Calculated properties

formula  symmetry  system  measured  theory  remark  result
amorphous germanium zirconium titanium lead oxide (Ge0.53Zr0.26Ti0.16Pb0.05O1.95)  -  -  -  r²SCAN  a learned potential made the glass  low-frequency dielectric constant 13.260
SnTe  Pnma  -0.5% uniaxial strain along [010]  unstrained SnTe (rock salt, Fm-3m): band gap 0.18 eV  HSE06  -  calculated minimum direct band gap 0.967 eV
La2Ni2Ga3Sn  Cmmm  -  -  r²SCAN  -  interband ε_2 at 0.5 eV 34; interband ε_2 at 0.75 eV 36; interband ε_2 at 1 eV 25; interband ε_2 at 1.25 eV 22; interband ε_2 at 1.5 eV 21; interband ε_2 at 2 eV 13
BaAgCu2F8  I-4  -  -  HSE06  -  calculated energy gap for one spin direction 2.71 eV
zirconium titanate (ZrTiO4)  P-42_1m  +1% uniaxial strain along [001]  ZrTiO4 (Pbcn): refractive index 2.2 (film, at 500 nm)  PBEsol  -  direction-averaged optical dielectric constant 6.419; orientationally averaged refractive index in the long-wavelength limit 2.534; birefringence Δn (n_e − n_o) 0.143
MgIn  Pmma  -  -  r²SCAN  -  modulus of rigidity (G) 10.6 GPa; tensile modulus 29.6 GPa; Poisson's ratio σ 0.39; mass density 5.06 g/cm³; incompressibility K 45.4 GPa; universal elastic anisotropy index 1.5
Ni5GaB2  Immm  -  -  r²SCAN  -  occupation n_3d per Ni atom 8.8; occupied Ni 3d band center relative to the Fermi level -2.48 eV; occupation n_4s per Ga atom 1.3; occupied Ga 4s band center relative to the Fermi level -7.31 eV; occupation n_4p per Ga atom 2.4; occupied Ga 4p band center relative to the Fermi level -4.19 eV
BaCoCu2  R-3m  -  -  PET-OMat-S (machine-learned potential)  -  bulk modulus 50 GPa
Co4HfZrSi4  Cmmm  -  -  PBEsol  without LO-TO splitting  highest phonon wavenumber at q = 0 (without LO–TO splitting) 524 1/cm
amorphous zinc gallium zirconium oxide (Zn0.55Ga0.28Zr0.17O1.31)  -  -  -  r²SCAN with HSE06's shift  a learned potential made the glass  RI at 633 nm 1.997
Na3Li29Cu10Al22  I-43m  -  -  r²SCAN  -  reflectance difference between polarizations at 633 nm 0 points; CIELAB a* − b* 48
Cs2KTlF6  Fm-3m  -  -  r²SCAN  -  occupation n_5p per Cs atom 5.9; centroid of the occupied Cs 5p PDOS (E_VBM = 0) -4.91 eV; occupation n_3p per K atom 6.0; centroid of the occupied K 3p PDOS (E_VBM = 0) -9.32 eV; occupation n_6s per Tl atom 0.6; centroid of the occupied Tl 6s PDOS (E_VBM = 0) -4.15 eV